First-principles data

L12 FeNi3 (Pm-3m) was studied in r²SCAN, where its Fe spin moment equals 3.19 μB and its Ni spin moment equals 0.81 μB. Experimentally, it has an ordered moment of 3 μB (for Fe, ordered alloy, approximate value, neutron scattering) and an ordered moment of 0.62 μB (for Ni, neutron diffraction).
berthierite (FeSb₂S₄) was studied in rev-vdW-DF2, where its Fe spin moment equals 0.00 μB.
calcite-type FeBO3 (R-3c) was studied in r2SCAN+U, where its Fe spin moment equals 4.05 μB. Measurements on it find an ordered moment of 4.7 μB (for Fe, 77 K).
Within r2SCAN+D3, lead hexaferrite (PbFe₁₂O₁₉) (#194) (remark: D3 may have made this false) is found to have a Fe spin moment of 3.82 μB and an O spin moment of 0.42 μB.
Within PBE0, ordered scheelite-type bismuth iron molybdate is found to have a Fe spin moment of 3.88 μB.
iron digermanide (FeGe₂) (#140) was studied in LAK, where its Fe spin moment equals 2.51 μB. Experimentally, FeGe2 (I4/mcm) has an ordered moment of 1.2 μB (tetragonal Al2Cu type, for Fe).
Within PBE0, ferrous orthosilicate (Fe₂SiO₄) (#62) is found to have a Fe spin moment of 3.49 μB. Experiment gives it an ordered moment of 4 μB (fayalite, for Fe, 10 K, M2 site, neutron diffraction).